Simulation summary

r2SCAN gives Hf4GeC2 in Cmcm a density of states at the Fermi level with spin-orbit coupling of 0.34 per eV per atom.
r2SCAN gives Ti₆O₂N in P3̄1m, trigonal an average Bader charge of Ti of 0.83 e, an average Bader charge of O of -1.50 e and an average Bader charge of N of -1.98 e.
r2SCAN gives MgRhB in P6₂22, hexagonal a (ρλ)_max (worst transport axis) of 60.5 ×10⁻¹⁶ Ω m².
r2SCAN+U predicts that CaFeTeO₆ in C2, monoclinic has a formation energy of -1.82 eV atom⁻¹.
PBEsol+DMFT predicts that a neutral Fe vacancy in FeCu4S4 in I-42m (36-atom cell) has a largest long-lived d-shell local moment in the paramagnetic state of 2.680 μB and a maximum short-time (τ = 0) d-shell moment of 2.917 μB.
r2SCAN gives Mg₁₄HfZr in Pm, monoclinic a plasma energy ħω_p of 4.33 eV, a Fermi velocity vF (rms) of 5.91 ×10⁵ m/s, a product of electrical resistivity ρ and carrier mean free path λ of 17.1 ×10⁻¹⁶ Ω m², a minimum plasma energy ħω_p of 3.68 eV, a largest intraband plasma frequency of 4.86 eV and a best-axis ρλ of 12.7 ×10⁻¹⁶ Ω m².
r2SCAN+rVV10 predicts that Cs2SeCl6 in Fm-3m has a constant-volume specific heat capacity at 298 K of 0.385 J g⁻¹ K⁻¹.
r2SCAN with spin–orbit coupling gives n-type carriers in AgBS₂ in R3c, rhombohedral an absolute Seebeck coefficient S(T = 300 K) at doping level N = 1e+18 cm⁻³ of -663 μV/K, an absolute Seebeck coefficient S(T = 300 K) at doping level N = 1e+19 cm⁻³ of -465 μV/K, an absolute Seebeck coefficient S(T = 300 K) at doping level N = 1e+20 cm⁻³ of -270 μV/K and an absolute Seebeck coefficient S(T = 300 K) at doping level N = 1e+21 cm⁻³ of -97 μV/K.
r2SCAN predicts that Ba₂RhAg in Amm2, orthorhombic has a real dielectric function ε1(633 nm) of 0.49 and an imaginary relative permittivity (2nk) at 633 nm of 15.
r2SCAN predicts that Sc2Pt4GaSi3 in P-4m2 has an interband ε2 at 0.5 eV of 57, an interband ε2 at 0.75 eV of 24, an interband ε2 at 1 eV of 23, an interband ε2 at 1.25 eV of 19, an interband ε2 at 1.5 eV of 18 and an interband ε2 at 2 eV of 14.
r2SCAN, from the optical spectrum predicts that Mo3S4 in R-3 has a ħω_p (Drude) of 1.67 eV.
r2SCAN predicts that La6Sb4O12Te3 in Fd-3m has a ⟨V_Bader⟩(La) of 19.5 Å^3, a ⟨V_Bader⟩(Sb) of 20.2 Å^3, a ⟨V_Bader⟩(O) of 14.2 Å^3 and a ⟨V_Bader⟩(Te) of 39.4 Å^3.
In the lab, DyCrO3 (Pnma) shows a density of 7850 kg/m³, or 7.85 g/cm³. r2SCAN+U predicts that orthorhombic DyCrO₃ has a modulus of rigidity (G) of 107 GPa, a Young modulus of 274 GPa, a lateral contraction ratio ν of 0.28, a mass density of 7.99 g/cm³, an inverse volume compressibility of 210 GPa and a universal anisotropy of 0.14.
r2SCAN+rVV10 gives NpH₃F₉ in Cc, monoclinic an average Bader charge of Np of 3.20 e, an average Bader charge of H of 0.76 e and an average Bader charge of F of -0.61 e.
HSE06 with spin–orbit coupling gives GeO in Pmn2₁, orthorhombic a ratio of electrical conductivity to relaxation time at 900 K without doping of 0.00049 ×10¹⁸ per Ω m s.
HSE06 gives Sr₃Fe₃N₅ in P1̄, triclinic an ε_inf of 7.12, a RI of 2.67, a linear birefringence of 0.195, a below-gap reflectance of 0.207 and an electronic polarizability of 26.1 Å³ per formula unit.
r2SCAN+rVV10 predicts that C₁₆H₁₂I₂N₄O₂ in P1̄, triclinic has a ⟨V_Bader⟩(C) of 10.2 Å^3, a ⟨V_Bader⟩(H) of 5.4 Å^3, a ⟨V_Bader⟩(O) of 16.9 Å^3, a ⟨V_Bader⟩(N) of 14.9 Å^3 and a ⟨V_Bader⟩(I) of 43.8 Å^3.
r2SCAN with spin–orbit coupling gives CoNi₁₄Zn in Amm2, orthorhombic a spin part of the magnetisation of 0.78 T.
HSE06 predicts that LiLuPtPb in F-43m has a calculated electronic band gap of 0.29 eV.
r2SCAN predicts that the 119Sn Mössbauer spectrum of Ca3AuIn3Sn2 in P-62m has a δ(Sn) relative to CaSnO₃ or SnO₂ of 1.97 mm/s, a quadrupole splitting (QS) at the Sn site of 1.77 mm/s, an electric field gradient Vzz at Sn of -21.4 ×10²¹ V/m² and a Sn-site field-gradient asymmetry parameter of 0.00.
r2SCAN gives La6RhIr2Au in R3 a density of states at the Fermi level with spin-orbit coupling of 0.66 per eV per atom.
MS2 gives In₂SbSe in P4/mmm, tetragonal (remark: doubtful) an average electron speed at the Fermi level of 9.722 10⁵ m/s.
Experimentally, InSe (P63/mmc) has a band gap of 1.27 eV (300 K, optical absorption). TM gives β-InSe in P63/mmc a calculated electronic band gap of 0.75 eV.
r2SCAN predicts that AlVO4 in P2/c has an average ħω_LO of 90 meV.
r2SCAN gives Rb₂Pb(SeO₃)₂ in R3̄m, rhombohedral a formation energy relative to the convex hull of 0.0 meV atom⁻¹, a crystal binding energy relative to isolated atoms of 3.78 eV atom⁻¹, a mass density of 5.02 g/cm³ and a SOC-corrected formation energy of -1.342 eV atom⁻¹.
HSE06 gives interstitial Se in Zn2SeS in P3m1 a (2+/+) charge transition level above the VBM of 0.13 eV, a (2+/+) charge transition level below the CBM of 2.53 eV, a (+/0) charge transition level above the VBM of 0.45 eV, a (+/0) charge transition level below the CBM of 2.21 eV, a (0/2-) charge transition level above the VBM of 2.51 eV and a (0/2-) charge transition level below the CBM of 0.15 eV.
r2SCAN gives Sr₂Al₂SiO₇ in P2₁, monoclinic (remark: signs depend on the cell's orientation) an e34 coefficient of -0.04 C m⁻² and an e36 coefficient of 0.23 C m⁻².
PBEsol gives LaRhPdBiAs in P4/nmm an average DOS within approximately ±0.4 eV of the Fermi level of 0.445 states/eV per atom.
r2SCAN shifted to the HSE06 gap gives MgZr2O5 in Cmcm a photon energy at which the direct absorption coefficient reaches 1 μm⁻¹ of 6.19 eV, a calculated absorption onset relative to the band gap of 0.14 eV, a photon energy at which the direct absorption coefficient reaches 10 μm⁻¹ of 6.56 eV, an absorption coefficient at 589 nm from direct transitions of 0.00 per μm and a theoretical maximum power conversion efficiency of a 0.5 μm thick solar cell from direct absorption of 0.0 %.
r2SCAN predicts that MgZn4Se3Te2 in R3m (remark: without LO-TO splitting) has an ω_max(Γ) of 313 1/cm.
r2SCAN+rVV10 predicts that amorphous antimony-selenium-sulfur (40 at.% Sb, 28 at.% Se and 32 at.% S) (remark: a learned potential made the glass) has a ρ of 4.62 g/cm³.
r2SCAN gives Ba₃Pd₃Ga₈ in Immm, orthorhombic a real dielectric function ε1(633 nm) of -0.78 and an imaginary relative permittivity (2nk) at 633 nm of 24.